First-principles data

When Pb2Si [Fm-3m] is calculated with LDA, the density of states within about 0.2 eV of the Fermi energy is 0.446 states/eV per atom and the average Fermi velocity is 8.030 10⁵ m/s.
We ran AM05 on GaAg2Au [P-6m2] (remark: doubtful) and found that its density of states within about 0.2 eV of the Fermi energy is 0.310 states/eV per atom and its average Fermi velocity is 8.313 10⁵ m/s.
We ran r2SCAN on TiHf2C3 [Immm] (in the unit cell of Nb2TiC3) and found that its density of states within about 0.2 eV of the Fermi energy is 0.121 states/eV per atom.
When NiFeTe2 [P-3m1] (-3.6% (11-20) biaxial strain) is calculated with PBEsol, the density of states within about 0.2 eV of the Fermi energy is 0.896 states/eV per atom, the average Fermi velocity is 3.212 10⁵ m/s, the strain energy is 32.08 meV atom⁻¹ and the mean biaxial stress (tension positive) is -8.718 GPa.
We ran PBEsol on Mo3Nb [P4/mmm] and found that its density of states within about 0.2 eV of the Fermi energy is 0.497 states/eV per atom, its average Fermi velocity is 7.304 10⁵ m/s, its GH is 111.6 GPa, its E_VRH is 292.4 GPa, its second-order elastic constant C11 is 396.6 GPa and its second-order elastic constant C12 is 218.9 GPa.
We ran PBE on CuAl2-type NiTa2 and found that its density of states within about 0.2 eV of the Fermi energy is 1.000 states/eV per atom.
We ran r²SCAN+SOC on Ti2RuHfN4 [P4mm] (in the unit cell of HfZrTi2N4) and found that its density of states within about 0.2 eV of the Fermi energy is 0.536 states/eV per atom.
When φ-In2Ag [I4/mcm] is calculated with PBEsol, the density of states within about 0.2 eV of the Fermi energy is 0.398 states/eV per atom, the unscreened plasma energy averaged over polarisation directions is 8.150 eV, the in-plane Drude plasma frequency is 8.258 eV, the c-axis Drude plasma frequency is 7.930 eV, the direction-averaged ρλ is 9.325 10⁻¹⁶ Ω m² and the (ρλ)_ab is 9.205 10⁻¹⁶ Ω m².
We ran PBEsol on Pb [Fm-3m] and found that its density of states within about 0.2 eV of the Fermi energy is 0.493 states/eV per atom, its average Fermi velocity is 14.25 10⁵ m/s, its GH is 12.37 GPa, its E_VRH is 34.14 GPa, its second-order elastic constant C11 is 55.37 GPa and its second-order elastic constant C12 is 43.15 GPa. When Pb (Fm-3m) is measured, the shear modulus is 5.4 GPa (polycrystal, rolled), the Young's modulus is 16 GPa (fcc, 298 K), the C11 is 48 GPa (single crystal, 298 K) and the C12 is 42.3 GPa (fcc, 298 K).
We ran PBEsol+SOC on kotulskite (PdTe) (-3.6% axial strain along [0001] at fixed cross-section) and found that its density of states within about 0.2 eV of the Fermi energy is 0.499 states/eV per atom and its average Fermi velocity is 5.674 10⁵ m/s.
When WRu2Al [Fm-3m] is calculated with WC (remark: doubtful: the average over energy may be far from the value at the Fermi level itself, and can even change the other way), the density of states within about 0.2 eV of the Fermi energy is 1.153 states/eV per atom.
When PdTe2 [P-3m1] (-3% uniaxial strain along [11-20]) is calculated with WC, the density of states within about 0.2 eV of the Fermi energy is 0.504 states/eV per atom, the average Fermi velocity is 6.890 10⁵ m/s, the strain energy is 4.563 meV atom⁻¹ and the σ_uniaxial (tensile > 0) is -1.954 GPa.
We ran LDA on AlB2-type MgB2 [P6/mmm] (at 5 GPa) and found that its density of states within about 0.2 eV of the Fermi energy is 0.227 states/eV per atom, its average Fermi velocity is 8.498 10⁵ m/s, its unscreened plasma energy averaged over polarisation directions is 7.316 eV, its in-plane Drude plasma frequency is 7.425 eV, its c-axis Drude plasma frequency is 7.092 eV and its direction-averaged ρλ is 8.565 10⁻¹⁶ Ω m². Measurements on MgB2 (P6/mmm) find a plasma energy of 6.3 eV (roughly, along c, from the spectral weight below 1.7 eV, at room temperature, by ellipsometry and reflectivity, on a single crystal). Measurements on MgB2 (P6/mmm) at ambient pressure find a plasma energy of 6.3 eV (in the basal plane, 295 K, ellipsometry and reflectivity).
We ran PBEsol on ZnCuP [F-43m] and found that its density of states within about 0.2 eV of the Fermi energy is 0.056 states/eV per atom, its GH is 36.66 GPa, its E_VRH is 99.04 GPa, its second-order elastic constant C11 is 142.8 GPa, its second-order elastic constant C12 is 94.39 GPa and its second-order elastic constant C44 is 48.41 GPa.
When rock-salt HfC (-1% (001) biaxial strain) is calculated with PBEsol, the density of states within about 0.2 eV of the Fermi energy is 0.144 states/eV per atom, the unscreened plasma energy averaged over polarisation directions is 3.504 eV, the in-plane Drude plasma frequency is 3.489 eV, the c-axis Drude plasma frequency is 3.534 eV, the direction-averaged ρλ is 28.20 10⁻¹⁶ Ω m² and the (ρλ)_ab is 28.90 10⁻¹⁶ Ω m².
We ran r2SCAN on Co2IrTa [P4/mmm] and found that its density of states within about 0.2 eV of the Fermi energy is 0.605 states/eV per atom, its average Fermi velocity is 3.552 10⁵ m/s, its unscreened plasma energy averaged over polarisation directions is 4.452 eV, its in-plane Drude plasma frequency is 4.290 eV, its c-axis Drude plasma frequency is 4.761 eV and its direction-averaged ρλ is 11.72 10⁻¹⁶ Ω m².
When InBSb2 [P-4m2] is calculated with LAK (remark: doubtful), the density of states within about 0.2 eV of the Fermi energy is 0.062 states/eV per atom.
We ran r²SCAN+D3(BJ) on CaAuSb [F-43m] and found that its density of states within about 0.2 eV of the Fermi energy is 0.028 states/eV per atom.
We ran r2SCAN on hexagonal close-packed Re (+1.5% (10-10) biaxial strain) and found that its density of states within about 0.2 eV of the Fermi energy is 0.751 states/eV per atom, its unscreened plasma energy averaged over polarisation directions is 7.561 eV, its direction-averaged ρλ is 6.136 10⁻¹⁶ Ω m², its strain energy is 13.89 meV atom⁻¹ and its mean biaxial stress (tension positive) is 9.992 GPa.
We ran PBEsol on CdSbBiS [P4/nmm] (under an applied pressure of 3 GPa) and found that its density of states within about 0.2 eV of the Fermi energy is 0.146 states/eV per atom.
When rock-salt TiC (+0.8% (001) biaxial strain) is calculated with r2SCAN, the density of states within about 0.2 eV of the Fermi energy is 0.130 states/eV per atom, the unscreened plasma energy averaged over polarisation directions is 3.765 eV, the in-plane Drude plasma frequency is 3.765 eV, the c-axis Drude plasma frequency is 3.765 eV, the direction-averaged ρλ is 23.85 10⁻¹⁶ Ω m² and the (ρλ)_ab is 23.90 10⁻¹⁶ Ω m².
We ran PBE on AuScGe [P6_3mc] (remark: doubtful) and found that its density of states within about 0.2 eV of the Fermi energy is 0.171 states/eV per atom.
We ran PBEsol on the rock-salt LuSe(110) surface (7.8 Å thick film) and found that its density of states within about 0.2 eV of the Fermi energy is 0.508 states/eV per atom.
When NbVN2 [P-6m2] is calculated with PBEsol, the density of states within about 0.2 eV of the Fermi energy is 0.307 states/eV per atom, the average Fermi velocity is 3.266 10⁵ m/s, the unscreened plasma energy averaged over polarisation directions is 3.157 eV, the in-plane Drude plasma frequency is 3.045 eV, the c-axis Drude plasma frequency is 3.370 eV and the direction-averaged ρλ is 18.28 10⁻¹⁶ Ω m².